Computed values

r²SCAN run on NiTeSe3 in C2/m finished: number of 4p electrons per selenium atom in filled states = 4.3, occupied Se 4p band centre relative to E_F = -3.80 eV
B1WC run on LiVCoAl in F-43m, -1.2% (001) biaxial strain finished: theoretical smallest direct gap = 1.499 eV, strain energy per atom = 3.427 meV/atom, avg. in-plane stress (+ = tension) = -3.815 GPa
SCAN+rVV10 run on In3B3N4As2 in Amm2 (remark: doubtful) finished: electronic DOS in a window of about ±0.4 eV centered on the Fermi energy = 0.176 states/eV per atom
PBEsol run on CdTiO3 in Pna21, -0.75% (010) biaxial strain finished: lattice parameter a = 5.377 Å, cell length b = 5.325 Å, length of lattice vector c = 7.593 Å, mass density = 6.364 g cm⁻³, mean nearest-neighbor separation = 1.979 Å, d_min(Ti–first shell) = 1.907 Å; vs experiment: CdTiO3 (Pna21): a = 5.417, b = 5.348, c = 7.615 Å (diffraction, on the paper's own axes); unstrained CdTiO3 (orthorhombic, Pnma): density 6.5 g/cm³ (298 K)
r²SCAN run on YMgAg in P-62m finished: (1/ρ)(dρ/dT) at room temperature = 0.35 % per K, resistivity ρ at T = 77 K = 6.6 μΩ·cm, 8 nm wire resistivity at room temperature along the best of three axes = 28 μΩ·cm, 300 K current-weighted mean free path of conduction electrons = 5.3 nm, Drude lifetime τ_D at room temperature = 9.6 fs, electron thermal conductivity k_e at room temperature (WF law) = 21 W/m·K
HSE06+D3 run on Cu2BeSiTe4 in Pmn21 finished: V/N = 23.9 Å3/atom
r2SCAN+rVV10 run on C8H9NOS in P-1 finished: m_e* at 16° from c = 2.9 mₑ, effective electron mass at 24° to the a* axis = 14 mₑ, conduction-band effective mass at 16° from [11−1] = 19 mₑ
r²SCAN run on glassy Co64Fe19B17 (remark: a learned potential made the glass; some cells are partly ordered) finished: ρ = 8.20 g cm⁻³
r2SCAN+rVV10 run on Zn0.61Sn0.39O1.39 glass (remark: a learned potential made the glass) finished: ρ = 6.142 g cm⁻³, modulus of elasticity in tension = 111.311 GPa, mean cation coordination number = 4.907, mean bond distance = 2.027 Å, energy of formation = -1.666 eV per atom
r2SCAN+rVV10 run on ZrGeTeSe3 in Cmc21 finished: effective mass of holes in the c direction = 0.31 mₑ, b-axis hole mass m_h,b = 0.59 mₑ, hole effective mass along the a axis = 1.1 mₑ
optB88-vdW run on CdSe in P63/mmc finished: electronic DOS in a window of about ±0.2 eV centered on the Fermi energy = 0.069 states/eV per atom, G_Hill = 13.44 GPa, Hill Young's modulus E_H = 37.61 GPa, elastic stiffness c11 = 82.44 GPa, elastic stiffness c12 = 53.32 GPa, elastic stiffness c13 = 45.09 GPa; vs experiment: CdSe (P63mc): shear modulus 15.3 GPa, Young's modulus 50 GPa
r²SCAN run on BaBiF5 in Pbcm finished: hull distance = 49 meV/atom, atomization energy per atom = 4.52 eV per atom, mass density = 5.86 g cm⁻³, spin-orbit-corrected formation energy per atom = -3.203 eV per atom
r2SCAN+rVV10 run on CuGaTe2(10-11) surface in R3m, top layer a half-occupied layer of Te, then Ga finished: work function Φ = 4.14 eV
r²SCAN run on Ba2Pt3InSn4 in P-4m2 finished: magnitude of the In quadrupole coupling constant = 198 MHz, highest In NQR frequency = 33.0 MHz
r2SCAN+U+rVV10 run on β-TiBr3 finished: average on-site force constant of Ti = 140 N/m, average on-site force constant of Br = 78 N/m
r2SCAN with HSE06 band edges run on Y5Si3 on silicon(111), with segregated La (remark: this method failed its lab check) finished: φ_Bn = 0.23 eV, φ_Bp = 0.89 eV
r²SCAN run on rocksalt PaP finished: mass density = 9.82 g cm⁻³, atomization energy per atom = 6.34 eV per atom, total DOS at the Fermi energy = 0.812 per eV per atom
PBEsol run on NaPbIrH6 in P3m1 finished: static relative permittivity = 25.1
r²SCAN run on Mn6NiPdN2 in P4/mmm finished: reflectivity at 450 nm = 44 %, reflectivity at 550 nm = 48 %, reflectivity at 633 nm = 49 %, reflectivity at 650 nm = 49 %
HSE06 run on KNa2CuH4 in I-4 finished: theoretical E_g^dir = 3.00 eV, theoretical SOC-corrected band gap = 2.56 eV
HISS run on TaNi in P4/nmm finished: softest optical mode frequency at q = 0 (negative if unstable) = 151.8 cm⁻¹
r²SCAN run on Sc5CS4 in C2/m finished: formation energy from the elements = -1.92 eV per atom
r2SCAN + SOC run on Ni4Rh2Pt3 in C2/m finished: total spin magnetisation (μ₀M_spin) = 0.63 T
r2SCAN+rVV10 run on Ta2O5-Al2O3-TiO2 glass (29.1 mol% TiO2 and 24.8 mol% Al2O3, balance Ta2O5) (remark: a learned potential made the glass) finished: specific heat capacity in the harmonic approximation at 100 K = 0.147 J g⁻¹ K⁻¹, specific heat capacity in the harmonic approximation at 150 K = 0.225 J g⁻¹ K⁻¹, specific heat capacity in the harmonic approximation at 200 K = 0.288 J g⁻¹ K⁻¹, specific heat capacity in the harmonic approximation at 250 K = 0.337 J g⁻¹ K⁻¹, specific heat capacity in the harmonic approximation at room temperature = 0.375 J g⁻¹ K⁻¹, specific heat capacity in the harmonic approximation at 400 K = 0.425 J g⁻¹ K⁻¹